Simulation summary

DFT (PBEsol) gives a strontium zirconium trioxide(100) slab (space group Pnma) (thickness t = 8.7 Å) a theoretical smallest direct gap of 3.569 eV.

r²SCAN+rVV10 predicts that a C1 Na1 Y3(0001) slab (space group P3̄m1) has a surface energy of 0.47 J/m2.

r²SCAN linear response, mean field predicts that F8 Re1 Sn1 (space group P4/mmm) (transition: Néel) has a mean-field Néel temperature by linear response of 527 K.

PET-OMat-S+D3(BJ) (machine-learned potential) gives silicon(IV) selenide (space group P6₂22) a volume of 31.5 Å³/atom. In the lab, SiSe2 (Ibam) shows a volume of 28.28 Å³/atom (diffraction).

r2SCAN meta-GGA predicts that caesium hydrogen sulphate (space group P1) has a formation energy of -1.66 eV/atom. As measured, CsHSO4 (P21/c) has a formation enthalpy of -1158.1 kJ/mol (298 K).

an optimally tuned hybrid (PBE-based) predicts that Br1 Cl1 Tl2 (space group Pmn2₁) has a tuned share of exact exchange at short range of 36.8 % and a spread of the Wannier function that it's tuned on of 2.18 Å².

DFT (PBEsol) gives Nd1 Zn2 (space group Imma) a density of 7.50 g/cm³ and a states at Fermi level of 0.80 per eV per atom.

DFT (PBEsol) gives Hg1 O2 Sr1 (space group R3̄m) (-1.5% biaxial strain parallel to (0001)) a volume of 19.4 Å³/atom. As measured, unstrained Hg1 O2 Sr1 (P3221) has a volume of 20.14 Å³/atom (diffraction).

SevenNet-0 (machine-learned potential) gives Ag2 Na1 (space group Fd3̄m) a lowest optical phonon at the zone centre (negative if imaginary) of 38.33 cm⁻¹.

DFT (PBEsol) predicts that B6N5P (space group R3) (-3.6% biaxial strain in the (0001) plane, other dimensions held) has a static dielectric constant of 7.5.

r2SCAN meta-GGA gives Rh4GeP (space group P4/mmm) a density of 9.72 g/cm³, an energy above competing phases of 19 meV/atom, a cohesive energy of 5.48 eV/atom and a states at Fermi level of 0.45 per eV per atom.

r²SCAN+rVV10 predicts that Br2 Hg1 Se2 Zn2 (space group P4̄m2) has a density-of-states mass of the electrons of 0.19 mₑ, an electron mass in the lightest direction of 0.18 mₑ, an electron mass in the heaviest direction of 0.22 mₑ, an electrons' distance to the next band at their edge of 2.30 eV, a density-of-states mass of the holes of 2.83 mₑ and a hole mass in the lightest direction of 0.65 mₑ.

B3LYP predicts that scheelite-type potassium tetraoxotechnetate(VII) has a theoretical smallest direct gap of 5.089 eV.

HSE06 hybrid DFT predicts that plumbous bromide (space group Fm3̄m) has a theoretical least direct gap of 3.89 eV. Measurements on PbBr2 (Pnma) find a band gap of 4.23 eV (from exciton spectrum).

r²SCAN+rVV10 gives Ge1 Te5 Tl2 (space group I4/mcm) a theoretical band gap of 0.00 eV. When Ge1 Te5 Tl2 (P4/mbm) is measured, the band gap is 0.17 eV (Seebeck curve shape).

r2SCAN meta-GGA predicts that Ga4 P4 S1 Zn1 (space group Imm2) has a theoretical band gap of 2.08 eV.

r2SCAN meta-GGA gives As2 Cr1 O2 Sr2 Zn2 (space group I4/mmm) a density of 5.68 g/cm³ and a cohesive energy of 3.98 eV/atom.

r²SCAN, of the electrons alone, at long wavelengths predicts that Ba1 Cl1 Cu1 (space group P4/nmm) has a refractive index of 2.539 and a birefringence of 0.317.

HSE06 hybrid DFT gives Al2 O6 Te1 (space group R3) a theoretical least direct gap of 4.89 eV.

DD-r²SCANH with spin-orbit coupling gives SrSbS2Cl (space group Pnma) a theoretical band gap of 2.60 eV.

r2SCAN meta-GGA predicts that olivine-type beryllium aluminium oxide has a volume of 8.1 Å³/atom. Experiment gives it a volume of 8.12 Å³/atom (298 K, diffraction).

DFT (PBEsol) gives BaAg2As2 (space group I4/mmm) (remark: without LO-TO splitting) a highest zone-center phonon of 176 cm-1.

PET-OMat-S (machine-learned potential) predicts that C1 Ca1 P2 (space group R3̄m) has a shear modulus (Hill average) of 6.02 GPa, a Young's modulus (Hill average) of 16.91 GPa, an elastic constant C11 of 36.56 GPa, an elastic constant C12 of 18.92 GPa, an elastic constant C13 of 26.42 GPa and an elastic constant C33 of 59.34 GPa.

DFT-LDA gives CdO (space group Fm-3m) (-1.5% biaxial strain in the (111) plane) a theoretical band gap of 0.00 eV. When CdO (Fm-3m) is measured, the optical gap is 2.3 eV (undoped).

DFT (PBEsol) gives Bi1 Cs1 Se2 (space group R3̄m) (remark: without LO-TO splitting) a highest zone-center phonon of 152 cm-1.

DFT (PBE) gives aluminum orthoarsenate (space group I4₁md) a magnetic moment of 0.00 μB/atom.

SevenNet-0 (machine-learned potential) predicts that Hf2Pd (space group I4/mmm) has a lowest optical phonon at the zone centre (negative if imaginary) of 83.25 cm⁻¹.

rev-vdW-DF2 gives a nanosheet of As1 Fe2 P1 Se6 (space group Cm) (2-layer stack) (remark: doubtful) a density of states within about 0.2 eV of the Fermi level of 0.751 states/eV per atom.

DFT (PBEsol) gives an Al3 As1 Bi3 In1(010) slab (space group Cm) (thickness t = 4.4 Å) a surface electron affinity of 3.58 eV.

DFT (PBEsol) gives Ba1 Hf2 O6 Pb1 (space group Pmm2) (uniaxially strained by +2.4% along [001]) a static dielectric constant of 60.8.

HSE06 hybrid DFT predicts that Au2 Se4 W1 (space group I4̄2m) has a theoretical band gap of 1.00 eV.

DFT-LDA gives a nanosheet of Hf1 S1 Se1 (space group P3m1) (3-layer stack) a cleavage energy of 0.22 J/m2.